DFT results

We ran DFT-HSE06 on Ta2V3 (space group Fmmm) and found that its atomic volume is 15.2 Å^3/atom.
We ran DFT-r2SCAN on NaPt3B (space group P6/mmm) and found that its atomic volume is 14.8 Å^3/atom. In experiments on it, the volume is 14.67 Å³/atom (diffraction).
When SbGa2Al3As6 (space group P3m1) is calculated with PET-OMat-S (machine-learned potential), the atomic volume is 25.3 Å^3/atom.
We ran DFT-PBEsol on Al4B3Sb7 (space group Imm2) and found that its atomic volume is 24.0 Å^3/atom.
We ran DFT (LDA) on Ba2Nb2O7 (space group C2/m) (at 12 GPa) and found that its atomic volume is 13.4 Å^3/atom.
When CsNaNp2Cl8 (space group C2/m) is calculated with r²SCAN+rVV10, the atomic volume is 28.4 Å^3/atom.
When HfAu (space group P4/nmm) is calculated with DFT (LDA), the atomic volume is 18.3 Å^3/atom.
When Nb2SnTe6 (space group C2/m) is calculated with r²SCAN+rVV10, the atomic volume is 29.0 Å^3/atom.
We ran r²SCAN+D3(BJ) on CSe2 (space group Pa-3) (under 1 GPa) and found that its atomic volume is 27.1 Å^3/atom.
When Pd4Ge (space group Cmmm) is calculated with PET-OMat-S (machine-learned potential), the atomic volume is 16.3 Å^3/atom.
We ran r²SCAN+rVV10 on Tl2CaPbI6 (space group R3) and found that its atomic volume is 43.8 Å^3/atom.
We ran r²SCAN+rVV10 on LaZnPO (space group P4/nmm) and found that its atomic volume is 17.9 Å^3/atom.
When ScMg2Sn (space group P4/mmm) is calculated with r²SCAN+rVV10, the atomic volume is 21.5 Å^3/atom.
When La4Cu3Ge (space group Pmm2) is calculated with MACE-MPA-0 (machine-learned potential), the atomic volume is 25.4 Å^3/atom.
We ran DFT-HSE06 on SrTiPb2O6 (space group F-43m) and found that its atomic volume is 13.4 Å^3/atom.
We ran PET-MAD-S 1.6 (machine-learned potential) on ordered BeSe0.5Te0.5 (space group I-42d) and found that its atomic volume is 19.8 Å^3/atom.
When WBO4 (space group I41/amd) is calculated with r²SCAN+U, the atomic volume is 8.9 Å^3/atom.
When beta-InSe (space group P63/mmc) (+2% uniaxial strain along [1-100]) is calculated with rVV10, the atomic volume is 31.2 Å^3/atom.
When C12H15ClN4O8 (space group P-1) is calculated with r²SCAN+rVV10, the atomic volume is 8.9 Å^3/atom.
We ran DFT-r2SCAN on RuCuZn2 (space group Fm-3m) and found that its atomic volume is 12.9 Å^3/atom.
When Ba3Bi5 (space group Fdd2) is calculated with r²SCAN+rVV10, the atomic volume is 38.8 Å^3/atom.
When Ca2As (space group I4/mmm) is calculated with r²SCAN+rVV10, the atomic volume is 26.9 Å^3/atom.
We ran DFT-r2SCAN on Pd2As2O7 (space group C2/m) and found that its atomic volume is 14.2 Å^3/atom.
We ran DFT-r2SCAN on Rb3Nb8O12 (space group I4/mmm) and found that its atomic volume is 14.9 Å^3/atom.
When Ca2Cu4AlGe3 (space group P-4m2) is calculated with DFT-r2SCAN, the atomic volume is 17.1 Å^3/atom.
We ran DFT-r2SCAN on Fe2Pd4Pt (space group Immm) and found that its atomic volume is 14.6 Å^3/atom.
We ran PET-OMat-S+D3(BJ) (machine-learned potential) on Al2Te5 (space group C2/m) and found that its atomic volume is 31.2 Å^3/atom.
When Pb4(BO3)2(SO4) (space group P21/c) is calculated with LAK, the atomic volume is 15.2 Å^3/atom. When it is measured, the volume is 14.55 Å³/atom (294 K, diffraction).
When KLi3Cu4F12 (space group C2/m) is calculated with DFT-r2SCAN, the atomic volume is 11.0 Å^3/atom.
When TiTaNi (space group Fddd) is calculated with DFT-r2SCAN, the atomic volume is 15.1 Å^3/atom.
We ran DFT-r2SCAN on TiV3C2P2 (space group P3m1) and found that its atomic volume is 11.4 Å^3/atom.
When Hf2ZrNi4Ge4 (space group Immm) is calculated with DFT-r2SCAN, the atomic volume is 14.8 Å^3/atom.